DFT results

Calculations on Ag2ZnGeTe4 (I-42m) with LDA yield an E_f of -0.08 eV/atom.
Calculations on AlGa2PBi2 (I-4m2) with r²SCAN yield an E_f of -0.08 eV/atom.
With r²SCAN, we obtain for LaScSi (I4/mmm) a worst-axis ρ0λ of 64.5 ×10⁻¹⁶ Ω m² and a current spin polarisation P of 50 %.
With r²SCAN, we obtain for ordered CaSe0.5S0.5 (P4/mmm) (at 300 K) an intragranular κ_lat along the a axis (grain size 100 nm) of 8.1 W/m-K, a κL ∥ b (within one 100 nm grain) of 8.1 W/m-K and a κL ∥ c (within one 100 nm grain) of 6.3 W/m-K.
Calculations on Pd5ZnSi (P4/mmm) with r²SCAN yield an ωp of 5.63 eV, an rms Fermi velocity ⟨v_F²⟩^(1/2) of 7.17 ×10⁵ m/s, a ρ0 × λ of 11.8 ×10⁻¹⁶ Ω m², a smallest principal plasma frequency of 5.38 eV, a highest plasma frequency ωp in any direction of 6.09 eV and a ρλ product along the best axis of 9.31 ×10⁻¹⁶ Ω m².
Calculations on a random alloy of Mg0.104Zn0.896Se (P63mc) with r2SCAN+rVV10 yield an E_f of -0.88 eV/atom.
When ThMn2Si2 (tetragonal, I4/mmm) is measured, the ordered moment is 1.75 μB (for Mn). With HSEsol, we obtain for ThMn2Si2 (I4/mmm) (spins parallel) a DOS near EF (about ±0.4 eV) of 0.414 states/eV per atom, a spin polarization near the Fermi level of -45.49 % and a largest local magnetic moment (spin contribution) of 3.381 Bohr magnetons.
With r²SCAN, we obtain for the (010) surface of CaAg (Cmcm) (remark: on (010), O next to Ca, H to Ag) a dissociation barrier of adsorbed H2O (r2SCAN) of 0.22 eV and a H2O dissociation TS energy (r2SCAN) of -0.535 eV.
With rev-vdW-DF2, we obtain for Si2Te3 (P-31m) a magnetic moment of 0.00 μB/atom.
Calculations on Ti2WO6 (P42/mnm) with r2SCAN+U yield a ρ_calc of 6.39 g/cm³ and an E_compound − E_competing phases of 20 meV atom⁻¹.
With HSE06 with spin–orbit coupling, we obtain for holes in the valence band of SbSiTe3 (R-3) a Seebeck coefficient at 300 K and a carrier concentration of 1e+18 cm⁻³ of 453 uV/K, a Seebeck coefficient at 300 K and a carrier concentration of 1e+19 cm⁻³ of 264 uV/K, a Seebeck coefficient at 300 K and a carrier concentration of 1e+20 cm⁻³ of 113 uV/K and a Seebeck coefficient at 300 K and a carrier concentration of 1e+21 cm⁻³ of 30 uV/K.
Calculations on ordered ScZr0.25Ti0.75Co2 (Pm-3m) with PBEsol+DMFT yield a maximum long-time d-shell magnetic moment in the paramagnetic phase of 0.314 Bohr magnetons, a largest instantaneous d-electron local moment of 1.618 Bohr magnetons and a quasiparticle mass renormalisation of 1.523.
Calculations on RbAg2Cl3 (Cmcm) with HSE06 yield a calculated direct band gap of 3.54 eV and a calculated SOC-corrected band gap of 3.52 eV.
With r2SCAN+U, we obtain for Ca2MnAsO6 (P21/m) an energy separation to the next valence band of the same spin of 0.00 eV.
With r²SCAN, we obtain for Fe0.46Co0.3Ta0.15B0.09 amorphous alloy (remark: a learned potential made the glass) a volumetric mass density of 9.952 g/cm³, a CN_avg of 12.32, an avg. bond length of 2.575 Å and a formation energy per atom of 0.046 eV/atom.
With r²SCAN, we obtain for Zr2PTe (P63/mmc) an unscreened free-carrier plasma energy ħω_p of 4.05 eV, a lowest principal unscreened plasma frequency of 3.03 eV, a ħω of the lowest plasmon of 18.40 eV, a solar absorptance of an opaque sample of 49 %, a T_vis of a 10 nm film of 38 % and a width of the energy range where the principal components of Re ε differ in sign of 0.00 eV.
With r2SCAN+rVV10, we obtain for silicon monosulfide (SiS) (Cmc21) a lattice thermal conductivity along the a axis at 300 K from the Boltzmann transport equation with r2SCAN of 21.31 W/m-K, a lattice thermal cond. κ_latt ∥ b (T = 300 K, r2SCAN, Boltzmann eq.) of 1.37 W/m-K, a κph ∥ c (300 K, BTE, r2SCAN) of 16.25 W/m-K, a Λ50 at 300 K (phonon BTE, r2SCAN) of 22.2 nm, an average LTC at 300 K excluding isotope scattering, from r2SCAN Boltzmann transport calculations of 13.14 W/m-K and a fractional four-phonon contribution to the inverse lifetime of heat-carrying phonons at 300 K from Boltzmann transport theory at the r2SCAN level of 22.0 %.
With r²SCAN, we obtain for LuCoC2 (Amm2) a 2p orbital population per C atom (occupied states) of 3.3 and a C 2p-band center vs. EF (occupied states) of -5.37 eV.
With HSE06, we obtain for La on Si's site in amorphous Si4O5N2 (mean over sites) (remark: this method missed its lab check in oxides; a learned potential made the glass; HSE06 spreads holes too much in silica) a 0 → -1 charge transition level above the valence band top, atoms fixed in the relaxed structure of charge state 0 of 3.09 eV and an Ec − E_vert(0→-1) of 2.39 eV.
When Ag2CdGeS4 (Pna21) is measured, the optical gap is 2.32 eV (at an unstated temperature, by diffuse reflectance spectroscopy). Calculations on Ag2CdGeS4 (Pmn21) with r²SCAN yield a calculated direct band gap of 1.08 eV.
With r²SCAN, we obtain for Y4Fe3Al16 (P4/mmm) (remark: metallic, and in good metals electrons carry most of the heat) a bulk/shear modulus ratio of 1.31, a longitudinal wave velocity of 6.79 km/s, a shear sound velocity of 4.18 km/s, an average acoustic velocity of 4.61 km/s, a Debye characteristic temperature of 525 K and a minimum phonon thermal conductivity of 1.2 W/m-K.
Calculations on MnNiAl12 (Amm2) with r²SCAN yield a relative change in magnetic moment per unit volumetric strain, (dM/M)/(dV/V) of 5.47 and an incompressibility K of 99.4 GPa.
With r²SCAN, we obtain for Re3C (R-3m) a magnetic moment of 0.00 μB/atom.
With r2SCAN+rVV10 with HSE06 band edges, we obtain for SiO2 (101) (P43212) on top of perovskite CaSnO3 (001) a ΔEv (SiO2 relative to CaSnO3) of -0.37 eV and a ΔEc (SiO2 relative to CaSnO3) of 3.02 eV.
With r²SCAN, we obtain for sodium zirconium arsenate (NaZr2(AsO4)3) (R-3c) (at 300 K) an intragranular κ_lat along the a axis (grain size 100 nm) of 1.5 W/m-K and a κL ∥ b (within one 100 nm grain) of 1.5 W/m-K.
Calculations on ScZr (Pnma) with r²SCAN yield an elastic constant C11 of 134 GPa, an elastic constant C12 of 46.4 GPa, an elastic constant C13 of 45.3 GPa, an elastic constant C22 of 135 GPa, an elastic constant C23 of 46.1 GPa and an elastic constant C33 of 135 GPa.
With PBEsol, we obtain for Cu2Pb2PBi3 (C2) an E_f of 0.21 eV/atom.
With r2SCAN+rVV10, we obtain for Ag(001) on LaScO3(100) (orthorhombic perovskite structure) (remark: this method failed a lab check: a work of adhesion's change between two substrates) an ideal work of separation of 0.99 J/m², a Wad (capped at 2γ_metal) of 0.99 J/m² and a contact angle (CA) of 104 degrees.
Calculations on ScInO3 (R-3) with PBEsol yield a reciprocal of the direction-averaged inverse hole effective mass of 2.379 m₀, a modulus of rigidity (Hill average) of 62.20 GPa, a VRH Young's modulus of 162.4 GPa, a C11 of 272.3 GPa and a C12 of 123.6 GPa.
With r2SCAN+rVV10, we obtain for Sr3Bi2Te2S4 (R-3m) a ρ_calc of 5.45 g/cm³, an E_compound − E_competing phases of 12 meV atom⁻¹ and an E_coh of 4.07 eV/atom.
With r2SCAN+rVV10, we obtain for the neutral V_B defect in Ba3SbBO3 (P63/mmc) (B-rich) an E_f (unrelaxed) of 10.39 eV.
With PBEsol, we obtain for Co2FeAl (P4/mmm) a room-temperature resistivity of 5.3 uOhm cm.